Computed values

With r2SCAN+rVV10, we obtain for rhombohedral BiTbTe$_3$ [R$\bar{3}$m, no. 166] (remark: 4f levels left out) a calculated E$_g$ of 0.75 eV. Calculations on cubic diamond (C) (-0.8% biaxial strain in the (001) plane) with DFT (PBE) yield a calculated E$_g$ of 4.05 eV. As measured, unstrained C (diamond, Fd-3m) has a band gap of 5.5 eV. With r2SCAN+rVV10, we obtain for orthorhombic La(CO$_3$)(OH) [P2$_1$2$_1$2$_1$, no. 19] a calculated E$_g$ of 5.59 eV. Calculations on cubic AlGeTi$_3$ [Pm$\bar{3}$m, no. 221] with TPSS yield a calculated E$_g$ of 0.00 eV. With HSE06 hybrid DFT, we obtain for CsMgAlF6 [Imma] a calculated E$_g$ of 9.36 eV. Calculations on LiPdGa2 [Fm-3m] (on the lattice of LiPdAl2) with DFT (PBEsol) yield a calculated E$_g$ of 0.00 eV. Calculations on hexagonal BBeNb [P6$_3$/mmc, no. 194] with r2SCAN meta-GGA yield a calculated E$_g$ of 0.00 eV. Calculations on SrAg2ZrF8 [I4/mmm] with DD-r2SCANH with spin-orbit coupling yield a calculated E$_g$ of 7.07 eV. Calculations on hexagonal AlCNbTi [P6$_3$mc, no. 186] with r2SCAN meta-GGA yield a calculated E$_g$ of 0.00 eV. Calculations on a two-dimensional (2D) nanosheet of Bi$_2$SeTe$_2$ with HSE06@PBE yield a calculated E$_g$ of 1.48 eV. Calculations on tetragonal GaHgInS$_4$ [I$\bar{4}$, no. 82] with HSE06 hybrid DFT yield a calculated E$_g$ of 2.38 eV. In experiments on GaHgInS4 (hexagonal), the band gap is 2.3 eV. With HSE06 hybrid DFT, we obtain for tetragonal CsHSe [P4/nmm, no. 129] a calculated E$_g$ of 3.32 eV.